DFT results

## Br$_{8}$NOs$_{2}$ (P$\bar{1}$)
HSE06 results
theoretical E$_{gap}$: 0.74 eV

## C28H18N6O10Zn2 (P-1)
r2SCAN+rVV10 results
theoretical minimum vertical gap between the valence and conduction bands: 2.50 eV

## Bi7O5F11 (C2)
r²SCAN results
enthalpy of formation: -2.19 eV per atom

## Co$_{3}$TaTi$_{2}$ (P4/mmm)
r²SCAN results
EFG V$_{zz}$ (Ti): -0.40 ×10²¹ V/m²
quadrupole asymmetry parameter for titanium: 0.00
Ti NQCC (absolute value): 2.41 MHz
highest pure quadrupole resonance frequency of titanium: 0.516 MHz
EFG V$_{zz}$ (Ta): 4.33 ×10²¹ V/m²
quadrupole asymmetry parameter for tantalum: 0.00

## Ba$_{2}$NaO (Cmme)
r2SCAN+rVV10 results
daylight transmittance of a 10 nm film: 81 %
width of the hyperbolic frequency range: 0.00 eV
average interband ε₂ between 800 and 2500 nm: 14

## Cr$_{4}$Ir$_{7}$Rh (P$\bar{1}$)
r²SCAN results
plasma frequency ω$_{p}$: 3.56 eV
rms band velocity at the Fermi level: 2.94 ×10⁵ m/s
ρ$_{0}$ × λ: 12.6 ×10⁻¹⁶ Ω m²
min. plasma freq.: 2.99 eV
plasma frequency along the direction where it is highest: 4.07 eV
ρλ along the most favorable axis: 10.5 ×10⁻¹⁶ Ω m²

## N$_{3}$OSc$_{3}$Zr (Pm$\bar{3}$m), spin-orbit: if heavy
r2SCAN with the coupling to phonons results
linear specific heat coefficient γ$_{el}$ (r2SCAN, incl. any SOC correction): 6.22 mJ/(mol K²)

## CrMn$_{3}$ (P$\bar{4}$m2)
r²SCAN results
avg. Bader charge (Cr): 0.07 e
avg. Bader charge (Mn): -0.02 e

## C$_{6}$H$_{22}$CuN$_{4}$O$_{8}$ (P$\bar{1}$)
r2SCAN+rVV10 results
volume per atom: 7.5 Å³ per atom
experiment: volume 7.93 Å³/atom (180 K, diffraction)

## LiRhTe$_{2}$ (R$\bar{3}$m)
r²SCAN results
frequency of the lowest Γ-point optical mode (negative values denote imaginary frequencies): 93.15 cm-1

## AgCaCuY (F$\bar{4}$3m)
r²SCAN results
CIELAB lightness L*: 72
CIE 1976 a* coordinate: -8
yellowness (b*): 10
chroma C*: 13

## Ca$_{4}$O$_{5}$Sc$_{2}$ (P$\bar{3}$m1)
r²SCAN results
volume per atom: 14.4 Å³ per atom

## B$_{4}$Nb$_{3}$ (Immm), (100)-plane biaxial strain: +1%
HSE06 results
theoretical E$_{gap}$: 0.00 eV
experiment: unstrained B4Nb3 (Immm): band gap 0 eV (metallic, no gap)

## CaS$_{4}$Tb$_{2}$ (I$\bar{4}$2d)
r²SCAN results
volume per atom: 21.1 Å³ per atom

## In0.25Al0.0625Ga0.6875As/In0.5625Al0.4375As0.6875P0.3125 on InP(110)
HSE06+SOC results
CBO (In$_{0.5625}$Al$_{0.4375}$As$_{0.6875}$P$_{0.3125}$ − In$_{0.25}$Al$_{0.0625}$Ga$_{0.6875}$As): 0.486 eV
VBO (In$_{0.25}$Al$_{0.0625}$Ga$_{0.6875}$As − In$_{0.5625}$Al$_{0.4375}$As$_{0.6875}$P$_{0.3125}$): 0.349 eV
theoretical bandgap of In$_{0.25}$Al$_{0.0625}$Ga$_{0.6875}$As: 0.636 eV
theoretical bandgap of In$_{0.5625}$Al$_{0.4375}$As$_{0.6875}$P$_{0.3125}$: 1.472 eV

## CsRbTiO3 (C2/c)
r²SCAN results
effective electron mass along c*: 7.6 m0
m$_{e}$*[100]: 20 m0
b-axis electron effective mass: 42 m0

## La$_{5}$OP$_{4}$ (I4)
r2SCAN+rVV10 results
ratio of absorption cross-section to particle volume for a small sphere suspended in water at wavelengths of 400 to 700 nm: 10 μm²/μm³
ratio of absorption cross-section to particle volume for a small sphere suspended in water at wavelengths of 700 to 1350 nm: 5.4 μm²/μm³

## Au$_{3}$Ba$_{4}$Br (Cmmm)
r²SCAN results
electronic density of states at the Fermi level N(E$_{F}$): 0.31 per eV per atom

## BPt$_{2}$Yb (P6$_{2}$22)
r²SCAN results
enthalpy of formation: -0.98 eV per atom

## Cu12Zn3Ge (P4/mmm)
r²SCAN results
maximum ρλ over the transport axes: 9.60 ×10⁻¹⁶ Ω m²

## ordered Cd$_{0.75}$Mg$_{0.25}$O (Pmmm), with the lattice vectors of Ca$_{3}$MgO$_{4}$
LDA results
theoretical E$_{gap}$: 0.00 eV

## CdI2-type hafnium disulfide
LDA results
theoretical direct band gap: 1.760 eV

## BiMnO$_{5}$V (P$\bar{1}$), T/K = 300
r2SCAN+U results
frequency at 50% cumulative lattice thermal conductivity: 37 cm-1
frequency at 90% cumulative lattice thermal conductivity: 153 cm-1

## MnNa$_{3}$Rh$_{3}$S$_{8}$ (R$\bar{3}$m)
HSE06 results
theoretical minimum vertical gap between the valence and conduction bands: 1.34 eV

## Li$_{3}$Sb$_{2}$Sm (P$\bar{3}$m1), Te on the Sb site, at the defect's most favorable μ limit
r2SCAN with HSE06 band edges results
formation energy at the VBM for charge state +1: 0.00 eV
formation energy at the VBM for charge state 0: 0.07 eV

## BCuO$_{2}$ (I$\bar{4}$2d), holes
r2SCAN+SOC results
remark: The undoped crystal's own electrons and holes change the coefficient by 10 μV/K or more up to 10¹⁹ per cm³ at 900 K, and the second set's often at heavier doping and lower temperature too. Those values, of which some even have their sign reversed, hang on the gap, and on giving electrons and holes the same relaxation time. r2SCAN usually makes a gap too narrow. HSE06 gives these bands a gap of 2.85 eV; The holes are so heavy that they may hop rather than move in bands, which the calculation assumes
(S²σ/τ)_max at T = 300 K: 16 ×10¹⁰ W/(m K² s)
(S²σ/τ)_max at T = 600 K: 15 ×10¹⁰ W/(m K² s)
(S²σ/τ)_max at T = 900 K: 12 ×10¹⁰ W/(m K² s)

## Bi$_{2}$FeO$_{6}$Sr (R3), ++− spin pattern
MS-B86bl results
magnetization M: 0.13 μ_B/atom

## Pr$_{2}$SnZn$_{5}$ (Cmcm)
r²SCAN results
reflectivity (450 nm): 53 %
reflectivity (550 nm): 49 %
reflectivity (633 nm): 50 %
reflectivity (650 nm): 52 %

## Al$_{3}$As$_{2}$GaNP (Amm2)
vdW-DF-cx results
volume per atom: 19.4 Å³ per atom

## Nb$_{6}$PdRh (Pm$\bar{3}$)
r²SCAN results
shear modulus of elasticity: 84 GPa
Young's modulus: 222 GPa

## As$_{6}$BiK$_{3}$Se$_{12}$ (P$\bar{3}$)
r²SCAN results
enthalpy of formation: -0.51 eV per atom

## β-silicon carbide, (111)-plane biaxial strain: -1%
AM05 results
volume per atom: 10.1 Å³ per atom
experiment: unstrained SiC (F-43m): volume 10.35 Å³/atom (diffraction)